With r2SCAN+rVV10, we obtain for HgAs [R-3m, #166] a cohesive energy of 1.87 eV per atom, a ρ_calc of 8.49 g cm⁻³ and a formation energy with SOC of 0.067 eV per atom.
Calculations on palladium pyrophosphate [C2/c, #15] with r2SCAN meta-GGA yield an EFG tensor eigenvalue V_zz for P of 5.05 ×10²¹ V/m² and a quadrupole asymmetry parameter for phosphorus of 0.80.
Calculations on HfNbMn4 [P-3m1, #164] with r2SCAN meta-GGA yield a total magnetic moment per atom of 0.0 Bohr magnetons per atom.
Experimentally, Cu2Mn3O8 (C2/m) has a density of 5.23 g/cm³ (monoclinic, single crystal, directly measured density, not X-ray). Calculations on Cu2Mn3O8 [C2/m] with r2SCAN+U yield a shear modulus μ of 75.4 GPa, a Young modulus of 195 GPa, a transverse contraction ratio of 0.29, a ρ_calc of 5.32 g cm⁻³, a bulk modulus of elasticity of 153 GPa and a universal anisotropy index (5G_V/G_R + K_V/K_R − 6) of 0.95.
Calculations on Sr3AcV2O8 [C2, #5] with r2SCAN+U yield an EFG tensor eigenvalue V_zz for Ac of -18.3 ×10²¹ V/m² and a quadrupole asymmetry parameter for actinium of 0.23.
Calculations on CsRb2BAs2 [C2/c] with r2SCAN+rVV10 yield an As 4s-band center vs. VBM (occupied states) of -9.49 eV, a number of electrons in occupied 4p states per As atom of 4.2 and an As 4p-band center vs. VBM (occupied states) of -1.43 eV.
With r2SCAN and r2SCAN+rVV10, we obtain for TlGeS2 [Pnma] an ε_s of 28.
With r2SCAN meta-GGA, we obtain for Sr2Cu6P3 [P-62m, #189] a resistivity–mean free path product along the worst axis of 234 ×10⁻¹⁶ Ω m².
With r2SCAN meta-GGA, we obtain for Ca2NiGa [R3m, #160] an electron-phonon coupling parameter λ_ep of 0.57, a partial λ of the lowest three phonon branches relative to λ_tot of 67 %, a superconducting T_c of 1.0 K, an anisotropic T_c of 2.0 K, a Tc (McMillan) of 1.3 K and a T_c^AD of 1.3 K.
Calculations on Br on Se's site in OsSbSe [P21/c] (in the growth that favours it most) with r2SCAN with HSE06 band edges (remark: further charges may be stable) yield a formation energy at the VBM for charge state +1 of 1.20 eV, a formation energy at the VBM for charge state 0 of 2.31 eV and a formation energy at the VBM for charge state -1 of 3.57 eV.
With HSE06 hybrid DFT, we obtain for the H_i defect in RbHfF5 [Cmce, #64] an ε(+/-) − E_v of 6.38 eV and an E_c − ε(+/-) of 2.73 eV.
Calculations on HfTiNbSn [P4mm] with r2SCAN meta-GGA yield a stiffness matrix element C11 of 171 GPa, a stiffness matrix element C12 of 116 GPa, a stiffness matrix element C13 of 92.9 GPa, a stiffness matrix element C33 of 193 GPa, a stiffness matrix element C44 of 75.9 GPa and a stiffness matrix element C66 of 61.1 GPa.
With HSE06 hybrid DFT, we obtain for the (100) surface of TaNb3C2 [Pmn21] (6.1 Å film) a theoretical band gap E_g of 0.0 eV.
As measured, BaAu2 (P6/mmm) has a volume of 27.44 Å³/atom (diffraction). With optB86b-vdW, we obtain for BaAu2 [P6/mmm, #191] a V/N of 28 A^3/atom.
Calculations on Sr2CuGa [P21/m, #11] with r2SCAN meta-GGA yield an EFG tensor eigenvalue V_zz for Cu of -6.88 ×10²¹ V/m², a quadrupole asymmetry parameter for copper of 0.14, a Cu quadrupolar coupling constant C_Q (absolute value) of 36.6 MHz, a frequency of the uppermost Cu NQR line of 18.4 MHz, an EFG tensor eigenvalue V_zz for Ga of 5.13 ×10²¹ V/m² and a quadrupole asymmetry parameter for gallium of 0.96.
Calculations on Mg2Ir2Ge [C2/c, #15] with r2SCAN meta-GGA yield a real part of the dielectric function at 633 nm of 4.5 and an imaginary part of the dielectric function at 633 nm of 16.